DFT results

We ran r2SCAN+rVV10 on Mn2Se3S (Pm) and found that its energy above hull (E_hull) is 4 meV per atom, its cohesive energy (E_coh) is 3.73 eV per atom, its total density of states (TDOS) at EF is 0.23 per eV per atom, its band value of the electronic specific heat coefficient is 3.30 mJ/(mol K²) and its ρ is 5.19 g/cm^3.
We ran r2SCAN on IrRh2ScB (No. 123) and found that its energy above hull (E_hull) is 18 meV per atom, its cohesive energy (E_coh) is 6.43 eV per atom, its total density of states (TDOS) at EF is 0.59 per eV per atom, its band value of the electronic specific heat coefficient is 7.00 mJ/(mol K²), its ρ is 10.93 g/cm^3 and its DFT+SOC formation energy is -0.773 eV per atom.
We ran r2SCAN on CaGeWO6 (No. 163) and found that its heat capacity Cv at 50 K is 25.2 J/(mol K), its heat capacity Cv at 100 K is 64.8 J/(mol K), its heat capacity Cv at 200 K is 126.9 J/(mol K), its heat capacity Cv at 298 K is 164.7 J/(mol K), its heat capacity Cv at 600 K is 205.2 J/(mol K) and its heat capacity Cv at 1000 K is 216.9 J/(mol K).
We ran r2SCAN on CuRhLaGe2 (No. 119) and found that its energy above hull (E_hull) is 76 meV per atom, its cohesive energy (E_coh) is 4.91 eV per atom, its total density of states (TDOS) at EF is 0.67 per eV per atom, its band value of the electronic specific heat coefficient is 7.90 mJ/(mol K²) and its ρ is 8.07 g/cm^3.
When lanthanum chromate(V) (LaCrO4) (No. 15) (at the lattice parameters of LaMoO4) is calculated with PBEsol+DMFT, the electronic specific-heat coefficient γ is 34.860 mJ/(mol K²).
When NiSnGe (F-43m) is calculated with r2SCAN, the energy above hull (E_hull) is 90 meV per atom, the cohesive energy (E_coh) is 4.02 eV per atom, the total density of states (TDOS) at EF is 0.35 per eV per atom, the band value of the electronic specific heat coefficient is 2.52 mJ/(mol K²), the ρ is 7.82 g/cm^3 and the DFT+SOC formation energy is -0.083 eV per atom.
We ran r2SCAN on Co21Ge2B6 (No. 225) and found that its vibrational entropy at 50 K is 35 J/(mol K), its vibrational entropy at 100 K is 162 J/(mol K), its vibrational entropy at 200 K is 447 J/(mol K), its vibrational entropy at 298 K is 676 J/(mol K), its vibrational entropy at 600 K is 1137 J/(mol K) and its vibrational entropy at 1000 K is 1494 J/(mol K).
We ran r2SCAN+U on Mg2CoF6 (R3) and found that its vibrational entropy at 50 K is 9.0 J/(mol K), its vibrational entropy at 100 K is 39.6 J/(mol K), its vibrational entropy at 200 K is 117.9 J/(mol K), its vibrational entropy at 298 K is 185.4 J/(mol K), its vibrational entropy at 600 K is 326.7 J/(mol K) and its vibrational entropy at 1000 K is 437.4 J/(mol K).
We ran r2SCAN+rVV10 on Cs3Lu2Cl9 (R-3c) and found that its heat capacity Cv at 50 K is 168 J/(mol K), its heat capacity Cv at 100 K is 259 J/(mol K), its heat capacity Cv at 200 K is 319 J/(mol K), its heat capacity Cv at 298 K is 335 J/(mol K), its heat capacity Cv at 600 K is 346 J/(mol K) and its heat capacity Cv at 1000 K is 347 J/(mol K).
When zircon-type calcium chromate (CaCrO4) is calculated with PET-OMAD-S (machine-learned potential), the mean linear expansion coefficient α at 300 K is 8.864 ppm/°C, the α⊥c(300 K) is 4.975 ppm/°C, the CTE ∥ c at 300 K is 16.64 ppm/°C, the heat-capacity-weighted average of the mode Grüneisen parameters at 300 K is 0.862, the Cp at 300 K is 111.54 J/(mol K) and the entropy S at T = 298.15 K is 122.58 J/(mol K). In the lab, it shows a linear thermal expansion coefficient of 20.6 10⁻⁶/K (powder, along c, 298 to 848 K, variable-temperature X-ray diffraction) and a standard entropy of 134 J/(mol K) (single crystal, 298 K).
We ran r2SCAN on Mn2Ge (No. 194) and found that its 300 K volume is 14.68 Å3/atom, its ρ(300 K) is 6.88 g/cm^3, its static-lattice bulk modulus is 84 GPa, its bulk modulus B at 0 K is 82 GPa, its bulk modulus B at 300 K is 78 GPa and its Cp(300 K) is 73.5 J/(mol K).
We ran PBEsol+DMFT on W5V3 (No. 229) and found that its electronic specific-heat coefficient γ is 10.480 mJ/(mol K²).
When Zn3Cu12Ge (No. 123) is calculated with r2SCAN, the energy above hull (E_hull) is 8 meV per atom, the cohesive energy (E_coh) is 3.49 eV per atom, the total density of states (TDOS) at EF is 0.26 per eV per atom, the band value of the electronic specific heat coefficient is 9.9 mJ/(mol K²) and the ρ is 8.91 g/cm^3.
When Eu2Mo3O10(SeO3)2·H2O (No. 11) is calculated with r2SCAN, the energy above hull (E_hull) is 0.0 meV per atom, the cohesive energy (E_coh) is 5.00 eV per atom, the total density of states (TDOS) at EF is 0.15 per eV per atom, the band value of the electronic specific heat coefficient is 9.1 mJ/(mol K²) and the ρ is 4.84 g/cm^3.
We ran r2SCAN on SnP2 (Cmmm) and found that its energy above hull (E_hull) is 80 meV per atom, its cohesive energy (E_coh) is 3.30 eV per atom, its total density of states (TDOS) at EF is 0.35 per eV per atom, its band value of the electronic specific heat coefficient is 2.46 mJ/(mol K²), its ρ is 4.24 g/cm^3 and its DFT+SOC formation energy is 0.046 eV per atom.
We ran r2SCAN on Sc4CoAg (F-43m) and found that its energy above hull (E_hull) is 13 meV per atom, its cohesive energy (E_coh) is 4.15 eV per atom, its total density of states (TDOS) at EF is 1.11 per eV per atom, its band value of the electronic specific heat coefficient is 15.66 mJ/(mol K²) and its ρ is 4.84 g/cm^3.
When SnZrO4 (No. 109) is calculated with r2SCAN, the mean linear expansion coefficient α at 300 K is 2.828 ppm/°C, the heat-capacity-weighted average of the mode Grüneisen parameters at 300 K is 0.698, the Cp at 300 K is 114.00 J/(mol K) and the entropy S at T = 298.15 K is 109.50 J/(mol K).
We ran r2SCAN on W2CaO6 (No. 31) and found that its energy above hull (E_hull) is 70 meV per atom, its cohesive energy (E_coh) is 6.44 eV per atom, its total density of states (TDOS) at EF is 0.23 per eV per atom, its band value of the electronic specific heat coefficient is 4.95 mJ/(mol K²), its ρ is 7.40 g/cm^3 and its DFT+SOC formation energy is -2.539 eV per atom.
We ran r2SCAN on Rh2Ca2As (No. 43) and found that its energy above hull (E_hull) is 42 meV per atom, its cohesive energy (E_coh) is 4.41 eV per atom, its total density of states (TDOS) at EF is 0.32 per eV per atom, its band value of the electronic specific heat coefficient is 3.70 mJ/(mol K²) and its ρ is 5.77 g/cm^3.
We ran r2SCAN, harmonic on CuTb2KTe4 (No. 63) and found that its r2SCAN ratio of the top to the bottom of the first phonon gap (1 if gapless) is 1, its zero-point energy (r2SCAN) is 18.4 meV per atom and its lattice vibrational entropy (r2SCAN, T = 298 K) is 368.8 J/(mol K).
When AuNiMn (No. 44) is calculated with r2SCAN, the energy above hull (E_hull) is 97 meV per atom, the cohesive energy (E_coh) is 3.94 eV per atom, the total density of states (TDOS) at EF is 0.32 per eV per atom, the band value of the electronic specific heat coefficient is 2.28 mJ/(mol K²), the ρ is 12.17 g/cm^3 and the DFT+SOC formation energy is -0.189 eV per atom.
We ran r2SCAN on Ni3Sn4 with Pt on 1 of 9 Ni sites and Sb on 1 of 12 Sn sites and found that its ΔV/V on formation from the elements is -12.3 %, its enthalpy of formation is -0.280 eV/atom and its reaction energy for formation from competing phases is 0.010 eV/atom.
We ran r2SCAN on Ga7Cu2Sc3 (No. 166) and found that its energy above hull (E_hull) is 69 meV per atom, its cohesive energy (E_coh) is 3.76 eV per atom, its total density of states (TDOS) at EF is 0.31 per eV per atom, its band value of the electronic specific heat coefficient is 8.8 mJ/(mol K²) and its ρ is 6.39 g/cm^3.
When In3Ag2Ba2 (No. 12) is calculated with r2SCAN, the energy above hull (E_hull) is 91 meV per atom, the cohesive energy (E_coh) is 2.83 eV per atom, the total density of states (TDOS) at EF is 0.52 per eV per atom, the band value of the electronic specific heat coefficient is 8.61 mJ/(mol K²) and the ρ is 6.69 g/cm^3.
When Cu2Pd8Se (No. 71) is calculated with r2SCAN, the energy above hull (E_hull) is 59 meV per atom, the cohesive energy (E_coh) is 3.98 eV per atom, the total density of states (TDOS) at EF is 0.59 per eV per atom, the band value of the electronic specific heat coefficient is 15.3 mJ/(mol K²) and the ρ is 10.63 g/cm^3.
We ran PBEsol+DMFT on Co2Nb (No. 227) and found that its electronic specific-heat coefficient γ is 13.050 mJ/(mol K²). Measurements on it find a Sommerfeld coefficient of 18.9 mJ/(mol K²) (MgCu2 type).
When the (11-20) face of Al2CoTi (No. 166) (5.5 Å thick film) is calculated with PBEsol+DMFT, the electronic specific-heat coefficient γ is 25.392 mJ/(mol K²).
When Ca3Ni2Ga4 (C2/m) is calculated with r2SCAN, the energy above hull (E_hull) is 69 meV per atom, the cohesive energy (E_coh) is 3.45 eV per atom, the total density of states (TDOS) at EF is 0.55 per eV per atom, the band value of the electronic specific heat coefficient is 11.61 mJ/(mol K²) and the ρ is 4.72 g/cm^3.
When InAuLa (No. 189) is calculated with r2SCAN, the energy above hull (E_hull) is 0.0 meV per atom, the cohesive energy (E_coh) is 4.12 eV per atom, the total density of states (TDOS) at EF is 0.44 per eV per atom, the band value of the electronic specific heat coefficient is 3.09 mJ/(mol K²), the ρ is 9.80 g/cm^3 and the DFT+SOC formation energy is -0.889 eV per atom.
When Sn4SrBa (No. 10) is calculated with r2SCAN, the energy above hull (E_hull) is 6 meV per atom, the cohesive energy (E_coh) is 3.46 eV per atom, the total density of states (TDOS) at EF is 0.06 per eV per atom, the band value of the electronic specific heat coefficient is 0.84 mJ/(mol K²), the ρ is 5.61 g/cm^3 and the DFT+SOC formation energy is -0.646 eV per atom.
When ThCr2Si2-type BaRu2As2 (I4/mmm) is calculated with PET-OMAD-S (machine-learned potential), the frequency of the lowest Γ-point optical mode (negative values denote imaginary frequencies) is 82.07 cm-1, the mean linear expansion coefficient α at 300 K is 10.86 ppm/°C, the heat-capacity-weighted average of the mode Grüneisen parameters at 300 K is 1.248, the Cp at 300 K is 118.45 J/(mol K) and the entropy S at T = 298.15 K is 175.95 J/(mol K). Experiment gives it a heat capacity of 120 J/(mol K) (polycrystal, 295 K, PPMS calorimetry).
We ran PBEsol+DMFT at 600 K with a fixed double counting on FeNb4P (No. 125) (double counting: fixed, bands: pbesol, kelvin: 600) and found that its relative DMFT spectral weight of the magnetic ions at the poorer gap edge (taken as 0 for no gap or a gap set by a wide band) is 0.00 % and its electronic heat capacity coefficient by DMFT is 10.92 mJ/(mol K²).